Calculated properties

Pm-3m RuAl (110) covered by Im-3m Cr (110) by r²SCAN+rVV10 -> separation work 5.51 J/m2, shortest nearest-neighbor distance across the interface 2.50 Å, contact potential across the interface -0.09 eV
Ca$_3$Y$_3$ScSe$_8$ (R-3m) by r²SCAN+rVV10 -> yttrium 4d occupation number per atom 2.0, scandium 3d occupation number per atom 1.7, selenium 4p occupation number per atom 4.9, mean energy of the filled selenium 4p states measured from the Fermi level -4.38 eV
CoCuAl$_2$ (Fm-3m) by r²SCAN+rVV10 -> density of electronic states g(E) within roughly 0.2 eV on either side of the Fermi level 0.514 states/eV per atom, avg. Fermi velocity v$_F$ 5.488 10⁵ m/s
Ir2PtPd (P4/mmm) by rVV10 -> lowest zone-center optical phonon frequency (negative if imaginary) 84.92 1/cm
InAl2N3 (Cmc21) by r2SCAN -> electronic part of the relative permittivity at the r²SCAN level 5.06
cubic Rb2MgGeCl6 (No. 225) by r²SCAN with spin–orbit coupling -> spin splitting ΔE$_{VB}$ 0.00 meV, spin-splitting parameter α of the valence band 0.00 eV Å, spin splitting of the conduction band 0.00 meV, conduction band spin splitting parameter α$_c$ 0.00 eV Å
Gd3BiO3 (C2/m) by r2SCAN -> V$_{zz}$(Bi) -8.23 ×10²¹ V/m², EFG asymmetry parameter η at the Bi site 0.93, absolute value of the nuclear quadrupole coupling constant of bismuth 84.0 MHz, max. NQR freq. (Bi) 13.0 MHz
Ag$_3$Cu$_3$Ga$_2$ (Pmmm) by PBEsol (remark: without LO-TO splitting) -> highest-frequency Γ mode without LO–TO splitting 206 1/cm
DyPSe3S (P-1), interstitial H, in the growth that favours it most by r²SCAN+rVV10 with HSE06 band edges (remark: further charges may be stable) -> formation energy (E$_F$ = E$_g$/2) 1.17 eV
amorphous Al$_{0.53}$Si$_{0.29}$B$_{0.18}$O$_{1.65}$ by r²SCAN+rVV10 (remark: a learned potential made the glass) -> harmonic heat capacity at 100 K 0.259 J/g·K, harmonic heat capacity at 150 K 0.422 J/g·K, harmonic heat capacity at 200 K 0.564 J/g·K, harmonic heat capacity at 250 K 0.684 J/g·K, harmonic heat capacity at 300 K 0.784 J/g·K, harmonic heat capacity at 400 K 0.931 J/g·K
BaPtSi$_3$ (I4mm), (001) in-plane biaxial strain of -4.5%, no out-of-plane cell relaxation by WC -> theoretical band gap 0.0 eV; vs expt.: unstrained BaPtSi3 (BaNiSn3 type, I4mm): band gap 0 eV (a metal, no gap)
alpha-lithium hexafluoroaluminate, Be substituting for Al, defect formation energy minimized over growth conditions by r²SCAN with HSE06 band edges (remark: further charges may be stable) -> defect formation energy ΔH$_D$,q (q = 0, E$_F$ = E$_V$) 0.81 eV, defect formation energy ΔH$_D$,q (q = -1, E$_F$ = E$_V$) 4.79 eV
Nb$_2$Te$_3$Se (P-6m2) by r²SCAN+rVV10 -> N(E$_F$) 0.40 per eV per atom
Ca$_8$In$_2$SiN$_4$ (Ibam) by r2SCAN -> second-order elastic constant C$_{44}$ 23.7 GPa, second-order elastic constant C$_{55}$ 19.9 GPa, second-order elastic constant C$_{66}$ 30.6 GPa
Sr$_2$Zn$_4$In$_3$Sn (P-4m2) by r2SCAN -> V$_{zz}$(Sr) 2.16 ×10²¹ V/m², EFG asymmetry parameter η at the Sr site 0.42, absolute value of the nuclear quadrupole coupling constant of strontium 15.9 MHz, max. NQR freq. (Sr) 2.61 MHz, V$_{zz}$(Sn) -12.6 ×10²¹ V/m², EFG asymmetry parameter η at the Sn site 0.00
Nb$_3$Te (Pm-3n) by r2SCAN -> vibrational contribution to the free energy at 50 K 31 meV per atom, vibrational contribution to the free energy at 100 K 28 meV per atom, vibrational contribution to the free energy at 200 K 11 meV per atom, vibrational contribution to the free energy at 298 K -17 meV per atom, vibrational contribution to the free energy at 600 K -146 meV per atom, vibrational contribution to the free energy at 1000 K -377 meV per atom
LaRhSn5 (P4/mmm) by r2SCAN -> spectral reflectance R(λ) at 450 nm 60 %, spectral reflectance R(λ) at 550 nm 63 %, spectral reflectance R(λ) at 633 nm 63 %, spectral reflectance R(λ) at 650 nm 62 %
Zn(NH$_3$)CO$_3$ (Pna2$_1$), F substituting for O, site 4a: 0.22 0.97 0.17 by HSE06 -> (+/-) charge transition level above the VBM 3.36 eV, (+/-) charge transition level below the CBM 2.44 eV
C15 LaIr$_2$ by r2SCAN -> E$_{form}$ -0.8 eV atom⁻¹
TiZn$_2$Al (P4/mmm) by r2SCAN -> average interband ε₂ between 800 and 2500 nm 21
Ga$_2$SeS (P-3m1) by r²SCAN+rVV10 -> bulk modulus K 34 GPa
Pd$_{12}$AgSn$_3$ (P4/mmm) by r2SCAN -> resistivity–mean free path product along the worst axis 19.4 ×10⁻¹⁶ Ω m²
diopside (calcium magnesium metasilicate) (C2/c), (110)-oriented surface by r2SCAN -> E$_{surf}$ 1.1 J/m2
Ba3SrZn2W2O12 (R3m) by r2SCAN -> √⟨u_c²⟩ of Ba at 298 K 0.077 Å, rms displacement of Ba perpendicular to c at 298 K 0.077 Å, √⟨u_c²⟩ of Sr at 298 K 0.106 Å, rms displacement of Sr perpendicular to c at 298 K 0.113 Å, √⟨u_c²⟩ of Zn at 298 K 0.078 Å, rms displacement of Zn perpendicular to c at 298 K 0.078 Å
V$_2$Mo$_2$O$_{11}$ (Cm) by r2SCAN -> net spin moment 0.0 μB/atom
GdRu2 (P63/mmc) by LAK -> E$_{form}$ -0.3 eV atom⁻¹; vs expt.: formation enthalpy -65.1 kJ/mol (powder, direct synthesis calorimetry)
TaNb$_2$Al (P4/mmm), Mo substituting for Ta, substituted fraction x = 1/8 by HSE06 -> density of electronic states g(E) within roughly 0.4 eV on either side of the Fermi level 0.526 states/eV per atom
Pd$_2$Ag$_4$Au$_5$ (C2/m) by r2SCAN -> free-carrier plasma frequency 6.40 eV, rms electron group velocity at E$_F$ 9.70 ×10⁵ m/s, figure of merit ρ$_{0λ}$ 11.9 ×10⁻¹⁶ Ω m², ħω_p,min 5.23 eV, maximum plasma energy ħω_p 7.62 eV, ρλ along the most favorable axis 8.17 ×10⁻¹⁶ Ω m²
cubic diamond (carbon), complex formed by a substitutional Mg atom and a substitutional Mg atom by HSE06 (remark: shallow levels aren't counted) -> minimum stable charge -2 e
ZrPtPd4 (F-43m) by EAM (force field) -> volume 17 Å3/atom
RbFe$_2$I$_8$ (C2/m) by r²SCAN+U+rVV10 -> magnitude of the Fe spin magnetic moment with spin-orbit coupling 3.75 Bohr magnetons
Ca5SbP2 (Fmmm), C substituting for P, 1 in 8 by HSEsol -> density of electronic states g(E) within roughly 0.4 eV on either side of the Fermi level 0.235 states/eV per atom